Computed values

With r2SCAN with HSE06 band edges, we obtain for vanadium replacing tin in stannite-type Cu2MgSnS4 (under the most favorable growth conditions for the defect) a formation energy ΔEf with the Fermi level at the center of the bandgap of 1.00 eV.

With r2SCAN, we obtain for trigonal Co2NiSb6 (P-31m, No. 162) a Drude plasma energy ħΩ_p of 3.89 eV, a √⟨v_F²⟩ of 5.14 ×10⁵ m/s, a ρ0λ product of 17.4 ×10⁻¹⁶ Ω m², a ħω_p,min of 3.60 eV, a maximum Drude plasma frequency of 4.40 eV and a figure of merit ρλ along the optimal transport axis of 13.5 ×10⁻¹⁶ Ω m².

Calculations on 2H-CuAlO2 (+2.4% [11-20] uniaxial strain) with PBEsol yield a volume per atom of 10.2 Å³/atom. Measurements on unstrained CuAlO2 (P63/mmc) find a volume of 9.99 Å³/atom (diffraction).

Calculations on HoMoB4 (Pbam) (at 300 K) with r2SCAN yield a κL along a in a single 100 nm grain of 10 W/(m·K), a κL ∥ b (within one 100 nm grain) of 8.4 W/(m·K) and a c-axis lattice thermal conductivity of a single 100 nm grain of 12 W/(m·K).

Calculations on hexagonal EuAu3(CN)6·3H2O (P63/mcm, No. 193) with r2SCAN+rVV10 yield a log-log slope of magnetic moment versus volume of -0.01 and a B of 29.2 GPa.

With r2SCAN+rVV10 shifted to the HSE06 gap, we obtain for orthorhombic Cs3AtO4 (Imm2, No. 44) a lowest photon energy with direct absorption coefficient α_dir ≥ 1 μm⁻¹ of 3.31 eV, a calculated offset of the absorption onset above the band gap of 0.15 eV, a lowest photon energy with direct absorption coefficient α_dir ≥ 10 μm⁻¹ of 4.09 eV, an absorption coefficient at 589 nm from direct transitions of 0.00 per μm and an ideal PCE at 0.5 μm absorber thickness (direct transitions only) of 2.2 %.

Calculations on monoclinic KZn2I5 (C2, No. 5) with SevenNet-l3i5 (machine-learned potential) (remark: without LO-TO splitting) yield a highest optical phonon frequency at Γ of 192 cm^-1.

With PBEsol, we obtain for the (130) face of tetragonal V4BeC4 (I4/m, No. 87) a surface energy γ of 1.76 J/m2.

Calculations on orthorhombic Sc3Rh (Pnma, No. 62) with r2SCAN yield a DOS(EF) of 0.81 per eV per atom.

Calculations on cubic Mn3ZnO4 (P-43m, No. 215) with rigid-ion Morse (force field) (remark: not the ground state) yield a Voigt–Reuss–Hill shear modulus of 22.19 GPa, an isotropic Young's modulus in the Voigt–Reuss–Hill (VRH) scheme of 62.04 GPa, a max. Γ phonon freq. (computed cell) of 562.5 cm^-1, an E_mix (ref. ZnO and MnO, both F-43m) of 3.905 meV/atom, a polycrystalline Poisson's ratio ν (Hill average) of 0.398 and a polycrystalline longitudinal sound velocity of 5.353 km/s.

With r2SCAN + SOC, we obtain for holes in BaGe2S5 (Fd-3m) a Seebeck coefficient at 300 K and a carrier concentration of 1e+18 cm⁻³ of 627 μV/K, a Seebeck coefficient at 300 K and a carrier concentration of 1e+19 cm⁻³ of 429 μV/K, a Seebeck coefficient at 300 K and a carrier concentration of 1e+20 cm⁻³ of 233 μV/K and a Seebeck coefficient at 300 K and a carrier concentration of 1e+21 cm⁻³ of 67 μV/K.

With PBEsol, we obtain for tetragonal Cs2Na2OAt2 (I4/mmm, No. 139) (remark: doubtful) a harmonic average of the effective mass of holes over crystal directions of 1.458 m_0.

With PBEsol, we obtain for AgZnAs (P63mc) (remark: doubtful: the cell is unstable against strain in DFT) a c11 of 106.0 GPa, a c12 of 129.9 GPa, a c13 of 38.12 GPa, a c33 of 72.68 GPa and a c44 of 15.25 GPa.

With r2SCAN, we obtain for Tb3Tl5 (Cmcm) a volume-normalized absorption cross section of a small nanosphere in water (400–700 nm) of 15 μm²/μm³ and a volume-normalized absorption cross section of a small nanosphere in water (700–1350 nm) of 4.3 μm²/μm³.

Calculations on cubic inverse perovskite Ca3GeO (+0.75% [001] uniaxial strain) with HSE06 yield a calculated lowest direct band-gap energy E_dir of 0.467 eV, an energy relative to the unstrained structure of 0.457 meV/atom and a uniaxial tensile stress (negative in compression) of 0.922 GPa. Experimentally, unstrained Ca3GeO (Imma) has a band gap of 0.8 eV (powder, diffuse reflectance).

With r2SCAN+U, we obtain for monoclinic Pr2CoTiO6 (P21/c, No. 14) a mass per unit volume of 6.58 g/cm3 and an energy relative to competing phases of -33 meV/atom.